Compound	Symmetry	Case	Theory	Remark	Result	experiment
melt-quenched amorphous aluminum silicon titanium oxide (Al$_{0.55}$Si$_{0.37}$Ti$_{0.08}$O$_{1.725}$)	-	-	r2SCAN+rVV10	a learned potential made the glass	density 2.814 g cm⁻³; E 100.856 GPa; average cation coordination 4.342; mean bond length 1.754 angstrom; formation energy per atom -3.080 eV/atom	-
Sc6SnAs2Se3	C2/m	-	r2SCAN	-	electronic density of states at the Fermi level N(E$_F$) 0.37 per eV per atom	-
BaAl(BO3)F2	P-62c	B vacancy, in the growth that favours it most	r2SCAN with HSE06 band edges	-	formation energy in the +2 charge state with the Fermi level at the valence band maximum 0.39 eV; formation energy in the +1 charge state with the Fermi level at the valence band maximum 2.09 eV; formation energy in the 0 charge state with the Fermi level at the valence band maximum 5.28 eV; formation energy in the -1 charge state with the Fermi level at the valence band maximum 8.07 eV; formation energy in the -2 charge state with the Fermi level at the valence band maximum 12.19 eV	-
Ti$_3$Se$_4$	P6$_3$/m	-	r2SCAN	-	minimum Ti–Se interatomic distance 2.55 angstrom	-
TiW2NbC2	Pm	-	HSE06	-	average volume per atom 12.7 Å³ per atom	-
Y$_2$FeIr$_4$Ge$_3$	P$\bar{4}$m2	-	r2SCAN	-	Y 4d partial density of states at the Fermi level per eV per Y atom 0.65; Fe 3d partial density of states at the Fermi level per eV per Fe atom 0.52; Ir 5d partial density of states at the Fermi level per eV per Ir atom 0.33; Ge 4s partial density of states at the Fermi level per eV per Ge atom 0.038; Ge 4p partial density of states at the Fermi level per eV per Ge atom 0.33	-
tetragonal scheelite BVO	-	-	r2SCAN	-	calculated E$_{gap}$ 2.42 eV	-
MnCoNi$_{14}$	Amm2	-	r2SCAN + spin-orbit coupling	-	spin-only magnetisation 1.08 T	-
RbMgSbCl6	P312	-	PBEsol	-	lowest zone-center optical phonon frequency (negative if imaginary) 31.19 cm⁻¹; mean high-frequency relative permittivity 3.045; isotropically averaged refractive index n(λ → ∞) 1.745; linear birefringence (e-ray index minus o-ray index) -0.168	-
Ga0.75Fe0.25N	F-43m	random alloy	r2SCAN	-	alloy formation energy relative to the end members 54.2 meV/atom; regular-solution interaction parameter 0.578 eV per shared site; density 5.84 g cm⁻³; deviation from Vegard's law, (V − V$_{Vegard}$)/V$_{Vegard}$ 1.3 %	-
SrCoTaO$_5$	C2/c	-	r2SCAN+U shifted to the HSE06 gap	-	n(589 nm) at 24° from c 2.08; n (λ = 589 nm, E at 46° to a) 2.19; index of refraction along b at a wavelength of 589 nm 2.19	-
CaB$_2$S$_4$	Cc	-	r2SCAN	-	electron effective mass for density of states calculations 1.9 m_e; conduction band effective density of states N$_c$ at room temperature 6.7e+19 per cm³; energy offset of the second conduction band from the first 0.33 eV; effective hole mass 1.9 m_e; density-of-states mass m$_d$* for holes 2.2 m_e; N$_V$ (300 K) 8e+19 per cm³	-
CoNiAg$_2$Al$_6$	Amm2	-	PET-OMat-S (machine-learned potential)	-	enthalpy of formation -0.17 eV/atom	-
Mn$_2$Ga$_5$	P4/mbm	-	r2SCAN	-	calculated E$_{gap}$ 0.00 eV	-
Fddd RuAl2(101) on Pnma SrCaSi(001)	-	-	r2SCAN+rVV10 with HSE06 band edges	-	VBO (film relative to the substrate) 0.856 eV; CBO (film relative to the substrate) 0.609 eV	-
HfSiS(001)/TiC(100) junction	-	-	r2SCAN+rVV10	-	interface separation energy 0.46 J/m^2; shortest distance across the interface 3.07 angstrom; work function difference (film minus the substrate) 0.09 eV	-
colusite Cu$_{13}$Ge$_3$MoS$_{16}$	-	(110) face, terminated by Cu$_3$GeS$_4$ over Cu$_3$GeS$_4$ and Cu$_4$MoS$_4$ and, on the other side, terminated by Cu$_3$GeS$_4$ over Cu$_4$MoS$_4$	r2SCAN	-	averaged surface energy E$_{surf}$ 0.58 J/m^2; average isotropic surface stress (positive = tensile) 0.0 N/m	-
Tl$_4$Ag$_2$Hg$_5$Te$_8$	P$\bar{1}$	-	r2SCAN+rVV10	-	density 8.65 g cm⁻³; ΔE vs. competing phases 24 meV/atom; E$_{coh}$ per atom 2.28 eV/atom	-
CuInGa$_4$Se$_8$	P$\bar{4}$2m	-	r2SCAN+rVV10	-	m* of holes parallel to the (001) plane 0.89 m_e; m*$_h$,∥c 15 m_e	-
CaCoNiAs2	I-4m2	-	r2SCAN	-	unscreened Drude plasma energy 3.95 eV; lowest principal unscreened plasma frequency 3.86 eV; lowest volume plasmon energy E$_p$ 17.06 eV; plasmonic FOM (−Re ε/Im ε) at 633 nm 0.21; solar absorptance of an opaque sample 47 %; luminous transmittance of a 10 nm thick film 37 %	-
Cu2Sb-type MnAlGe	P4/nmm	+0.5% uniaxial strain along [100]	PBEsol	-	calculated E$_{gap}$ 0.00 eV	unstrained MnAlGe (P4/nmm): band gap 0 eV (metallic, no gap)
MnPd$_3$Pt$_4$	C2/m	-	r2SCAN	-	modulus of rigidity (G) 65.6 GPa; E 179 GPa; negative ratio of transverse to axial strain 0.36; density 16 g cm⁻³; B 216 GPa; universal anisotropy 0.78	-
CdZnTe$_2$(001) [zincblende (100)]/RuAs$_2$(101) interface	-	-	r2SCAN+rVV10 with HSE06 band edges	-	CBO (film relative to the substrate) 0.23 eV	-
Pm-3n W(100) on Pnnm CuSe2(010)	-	-	r2SCAN+rVV10	-	interface separation energy 3.41 J/m^2; shortest distance across the interface 2.49 angstrom; work function difference (film minus the substrate) -0.04 eV	-
BYNO	I4/m	n-type carriers	HSE06 + spin-orbit coupling	-	thermopower at 600 K for a doping level of 1e+18 cm⁻³ -731 uV/K; thermopower at 600 K for a doping level of 1e+19 cm⁻³ -533 uV/K; thermopower at 600 K for a doping level of 1e+20 cm⁻³ -335 uV/K; thermopower at 600 K for a doping level of 1e+21 cm⁻³ -144 uV/K	-
CaGe$_4$O$_9$	C2	nitrogen dopant on an oxygen site, 2a site at (0, 0.23, 0)	r2SCAN with HSE06 band edges	-	charge-state transition level (0/−) referenced to the VBM 2.50 eV; charge-state transition level (0/−) under the CBM 2.66 eV	-
Hf$_3$Si	Pm$\bar{3}$m	(111) face, 7.3-Å-thick slab	r2SCAN	-	work function 4.08 eV	-
Sr$_2$(HF)$_2$(HF$_2$)$_2$(PF$_6$)F	P4$_1$22	-	r2SCAN	-	in-plane electron effective mass m*$_{ab}$ 0.60 m_e; c-axis electron effective mass 0.62 m_e	-
Ga3AlSb4	C2221	neutral Ga vacancy (site 1 of 2), 32-atom cell	r2SCAN	-	calculated widest band gap in the vicinity of the Fermi level 0.504 eV; calculated electronic gap between occupied and empty levels 0.000 eV	-
cubic rubidium hexaiodotellurate	-	free holes	HSE06 + spin-orbit coupling	-	thermopower at room temperature for a doping level of 1e+18 cm⁻³ 637 uV/K; thermopower at room temperature for a doping level of 1e+19 cm⁻³ 439 uV/K; thermopower at room temperature for a doping level of 1e+20 cm⁻³ 248 uV/K; thermopower at room temperature for a doping level of 1e+21 cm⁻³ 80 uV/K	-
copper metavanadate	Cmmm	-	HSE06	the magnetic order is undecided	magnetic moment per atom 0.00 μ_B/atom	-
AgGaSe$_2$O$_8$	C2/m	-	MACE-MPA-0 (machine-learned potential)	-	compression modulus 41 GPa	-